We ran HSE06@PBE on lithium zinc arsenide in F-43m, no. 216 (cell parameters taken from LiZnP) and found that its calculated minimum direct band gap is 2.221 eV. Experiment gives unstrained LiZnAs (F-43m) a band gap of 1.51 eV (300 K, optical absorption edge).

When the (10-10) GaAl<sub>5</sub>N<sub>6</sub> surface in P31m, no. 157 (film 4.7 angstroms in thickness) is calculated with HSE06@PBE, the calculated minimum direct band gap is 3.109 eV.

We ran PBE0@PBE on In<sub>2</sub>GaP<sub>3</sub> in I-4m2, no. 119 (cell parameters taken from In<sub>2</sub>AlP<sub>3</sub>) and found that its calculated minimum direct band gap is 2.275 eV.

When rubidium fluoride in Fm-3m, no. 225 (cell parameters taken from CsF) is calculated with PW91, the calculated minimum direct band gap is 5.150 eV. Experimentally, unstrained RbF (NaCl structure, Fm-3m) has a band gap of 10.3 eV.

We ran PBEsol+D3(BJ) on ZnSiN2 in R3m (+1.5% biaxial strain in the (0001) plane, other dimensions held) and found that its calculated minimum direct band gap is 0.557 eV.

We ran LDA on Al<sub>2</sub>BP<sub>3</sub> in P3m1, no. 156 ((0001)-plane biaxial strain: -2.4%, cell clamped out of plane) and found that its calculated minimum direct band gap is 1.406 eV.

We ran LDA on AlBP<sub>2</sub> in R3m, no. 160 (under uniaxial strain of +2% in the [11-20] direction, other dimensions fixed) and found that its calculated minimum direct band gap is 1.398 eV.

We ran GW (G₀W₀@PBE) on zinc-blende AlAs in F-43m (+1.6% biaxial strain in the (111) plane, other dimensions held) and found that its calculated minimum direct band gap is 2.564 eV. When unstrained AlAs (F-43m) is measured, the smallest direct gap is 3.0 eV (300 K).

When HfSiC<sub>2</sub> in P3m1, no. 156 ((0001) plane strained biaxially by +1.6%) is calculated with HSE06@PBE, the calculated minimum direct band gap is 2.425 eV.

When BeZnS<sub>2</sub> in P-4m2, no. 115 is calculated with SCAN, the calculated minimum direct band gap is 3.634 eV.

When ordered Si<sub>0.5</sub>Ge<sub>0.5</sub>O<sub>2</sub> in I-4m2, no. 119 is calculated with HSE06, the calculated minimum direct band gap is 5.706 eV.

We ran SCAN on Sr2TiSnO6 in P4/mmm and found that its calculated minimum direct band gap is 3.433 eV.

When TiSi<sub>3</sub>C<sub>4</sub> in P3m1, no. 156 is calculated with PBEsol, the calculated minimum direct band gap is 1.336 eV.

We ran GW (G₀W₀@PBE) on antifluorite beryllium carbide (at a pressure of 10 GPa) and found that its calculated minimum direct band gap is 5.415 eV.

When TlLuS2 in R-3m is calculated with rev-vdW-DF2, the calculated minimum direct band gap is 2.425 eV.

We ran rev-vdW-DF2 on zinc blende cadmium selenide in F-43m, no. 216 and found that its calculated minimum direct band gap is 0.374 eV. As measured, it has a band gap of 1.7 eV (sphalerite, 300 K, direct).